Mg12Nd (ThMn12 type, I4/mmm, 26 atoms per cell) | measured | unit cell volume 630.3 Å³, or 24.24 Å³ per atom
C14H8N2SSe2 (Pca21, Z = 4, 296 K, diffraction) | measured | unit cell volume 1331 Å³, or 12.33 Å³ per atom
Sb2Se3 (orthorhombic, Pnma, 20 atoms per cell, 40 K, Pnma setting, powder XRD) | measured | unit cell volume 538.9 Å³, or 26.95 Å³ per atom
LuVO4 (I41/amd, 24 atoms per cell, single crystal, 296 K, single-crystal XRD) | measured | unit cell volume 307.3 Å³, or 12.80 Å³ per atom
H2C2O (P-1, 20 atoms per cell, 118 K, diffraction) | measured | unit cell volume 207.8 Å³, or 10.39 Å³ per atom
C10H8CuF6O4 (P-1, 29 atoms per cell, 173 K, diffraction) | measured | unit cell volume 311.4 Å³, or 10.74 Å³ per atom
Th(NiP)2 (P4/nmm, 10 atoms per cell, Guinier X-ray powder diffraction) | measured | unit cell volume 151.5 Å³, or 15.15 Å³ per atom
CuCr2O4 (tetragonal distorted spinel, I41/amd, 28 atoms per cell, powder, 298 K, synchrotron XRD) | measured | unit cell volume 283.2 Å³, or 10.11 Å³ per atom
CsCdF3 (Pm-3m, Z = 1, 295 K, X-ray diffraction) | measured | unit cell volume 89.02 Å³, or 17.80 Å³ per atom
Fe3BO6 (Pnma, Z = 4, diffraction) | measured | unit cell volume 382.8 Å³, or 9.57 Å³ per atom
K4H10PbC2Se4N2O (P-1, Z = 2, 100 K, diffraction) | measured | unit cell volume 812.9 Å³, or 16.93 Å³ per atom
Pb3O4 (minium, P42/mbc, 28 atoms per cell, 298 K, X-ray diffraction) | measured | unit cell volume 510.1 Å³, or 18.22 Å³ per atom
LiFePO4 (olivine, Pnma, Z = 4, powder, Pnma setting, X-ray diffraction) | measured | unit cell volume 291 Å³, or 10.39 Å³ per atom
Rb4GeP4S12 (C2/c, Z = 4, 293 K, diffraction) | measured | unit cell volume 2297 Å³, or 27.35 Å³ per atom
NpOS (tetragonal, P4/nmm, Z = 2) | measured | unit cell volume 97.55 Å³, or 16.26 Å³ per atom
BaAl2O4 (P6322, Z = 2, diffraction) | measured | unit cell volume 207.4 Å³, or 14.82 Å³ per atom